1. tetragonal RbLiMnO2 (P-4m2, tetragonal), start: HSE06: G₀W₀@HSE06 bandgap from single-shot GW on top of HSE06 2.23 eV, smallest same-spin direct gap from G0W0 on top of HSE06 2.42 eV, energy separation between spin-up and spin-down conduction band minima from one-shot GW on HSE06 0.00 eV, VBM exchange splitting ΔE_ex (G₀W₀/HSE06) 0.00 eV
2. rhombohedral FeMoF6 (R-3, rhombohedral), start: HSE06: G₀W₀@HSE06 bandgap from single-shot GW on top of HSE06 3.31 eV, smallest same-spin direct gap from G0W0 on top of HSE06 3.35 eV, energy separation between spin-up and spin-down conduction band minima from one-shot GW on HSE06 2.21 eV, VBM exchange splitting ΔE_ex (G₀W₀/HSE06) 3.44 eV
3. monoclinic CdMnO2 (C2/m, monoclinic), start: HSE06: G₀W₀@HSE06 bandgap from single-shot GW on top of HSE06 1.76 eV, smallest same-spin direct gap from G0W0 on top of HSE06 1.93 eV, energy separation between spin-up and spin-down conduction band minima from one-shot GW on HSE06 0.00 eV, VBM exchange splitting ΔE_ex (G₀W₀/HSE06) 0.00 eV
4. orthorhombic CdMn2O3 (Imm2, orthorhombic), start: HSE06: G₀W₀@HSE06 bandgap from single-shot GW on top of HSE06 1.57 eV, smallest same-spin direct gap from G0W0 on top of HSE06 1.57 eV, energy separation between spin-up and spin-down conduction band minima from one-shot GW on HSE06 0.00 eV, VBM exchange splitting ΔE_ex (G₀W₀/HSE06) 0.00 eV
5. tetragonal CdFeF4 (I4/mcm, tetragonal), start: HSE06: G₀W₀@HSE06 bandgap from single-shot GW on top of HSE06 4.24 eV, smallest same-spin direct gap from G0W0 on top of HSE06 4.31 eV, energy separation between spin-up and spin-down conduction band minima from one-shot GW on HSE06 0.00 eV, VBM exchange splitting ΔE_ex (G₀W₀/HSE06) 0.00 eV
6. tetragonal CsVO2 (I-42d, tetragonal), start: HSE06: G₀W₀@HSE06 bandgap from single-shot GW on top of HSE06 3.34 eV, smallest same-spin direct gap from G0W0 on top of HSE06 3.71 eV, energy separation between spin-up and spin-down conduction band minima from one-shot GW on HSE06 0.00 eV, VBM exchange splitting ΔE_ex (G₀W₀/HSE06) 0.00 eV
7. monoclinic chromium orthovanadate (Cc, monoclinic), start: HSE06: G₀W₀@HSE06 bandgap from single-shot GW on top of HSE06 2.00 eV, smallest same-spin direct gap from G0W0 on top of HSE06 2.19 eV, energy separation between spin-up and spin-down conduction band minima from one-shot GW on HSE06 0.09 eV, VBM exchange splitting ΔE_ex (G₀W₀/HSE06) 1.17 eV [experiment: CrVO4 (Cmcm): optical gap = 2.62 eV (from a Tauc plot for direct transitions, at room temperature, by optical absorption, on a pressed polycrystalline pellet)]
8. trigonal CdNi2O3 (P-3m1, trigonal), start: HSE06: G₀W₀@HSE06 bandgap from single-shot GW on top of HSE06 2.65 eV, smallest same-spin direct gap from G0W0 on top of HSE06 2.65 eV, energy separation between spin-up and spin-down conduction band minima from one-shot GW on HSE06 0.00 eV, VBM exchange splitting ΔE_ex (G₀W₀/HSE06) 0.13 eV